| formula | space group | system | method | remark | result | measured |
|---|---|---|---|---|---|---|
| NiSrSb | C2/m, monoclinic | - | r2SCAN+rVV10 | - | electric field gradient V_zz at Sr -2.90 ×10²¹ V/m²; η of the EFG at Sr 0.11; magnitude of the Sr quadrupole coupling constant 21.4 MHz; highest nuclear quadrupole resonance frequency of strontium 3.56 MHz; electric field gradient V_zz at Ni -2.27 ×10²¹ V/m²; η of the EFG at Ni 0.61 | - |
| Ni4Y3Ge4 | Immm, orthorhombic | - | r2SCAN | - | d_NN(Ni–Ge) 2.47 Å; d_NN(Y–Ge) 2.89 Å | - |
| NbIrCuIn | F-43m | - | r2SCAN | - | E above hull 56 meV atom⁻¹; cohesive energy 5.23 eV per atom; D_calc 12.05 g cm⁻³; heat of formation with spin-orbit effects included -0.267 eV per atom | - |
| Co5IrTi2 | Amm2, orthorhombic | - | PBEsol | - | K_0 249 GPa | - |
| hexagonal GaInO3 | - | N substituting for O (NO), 2b site (0, 0, 0.25) | r2SCAN with HSE06 band edges | - | full width at half maximum of the emission band at 300 K for hole capture at charge -1 0.66 eV | - |
| film of cubic LiZn(100) on hexagonal AlN(10-10) | - | - | r2SCAN+rVV10 with HSE06 band edges | this method failed a lab check: a barrier's change between two metals on one substrate | electron Schottky barrier 2.72 eV; hole Schottky barrier 2.92 eV | - |
| GaPdMg3 | Pm, monoclinic | - | r2SCAN | - | ε″ (interband, 0.5 eV) 102; ε″ (interband, 0.75 eV) 56; ε″ (interband, 1 eV) 46; ε″ (interband, 1.25 eV) 42; ε″ (interband, 1.5 eV) 35; ε″ (interband, 2 eV) 25 | - |
| hexagonal-diamond germanium | - | +1.5% isotropic strain within the (11-20) plane | PBEsol | - | volume per atom 23.3 Å³/atom | unstrained Ge (Fd-3m): volume 22.64 Å³/atom (298 K, diffraction) |